IrCaO₃ [P6₃22], at p = 6 GPa by r²SCAN => lattice constant a 5.366 Å, lattice constant c 5.160 Å, density 7.234 g/cm³, mean distance to the nearest neighbour 2.073 Å, shortest distance from Ir to its first shell of neighbours 2.012 Å, longest distance from Ir to its first shell of neighbours 2.012 Å
IrPd₆Fe [P4/mmm] by GGA-PBEsol => lattice constant a 3.854 Å, lattice constant c 7.636 Å, density 12.98 g/cm³, mean distance to the nearest neighbour 2.701 Å
MnNa₂Ge₂Se₆ [I4/mcm] by r2SCAN+rVV10 => lattice constant a 7.745 Å, lattice constant c 18.980 Å; vs measured: a = 7.772, c = 19.077 Å (153 K, diffraction)
ZrVCN [R3m] by r²SCAN => lattice constant a 3.119 Å, lattice constant c 15.17 Å, density 6.555 g/cm³, mean distance to the nearest neighbour 2.162 Å, shortest distance from V to its first shell of neighbours 2.106 Å, longest distance from V to its first shell of neighbours 2.174 Å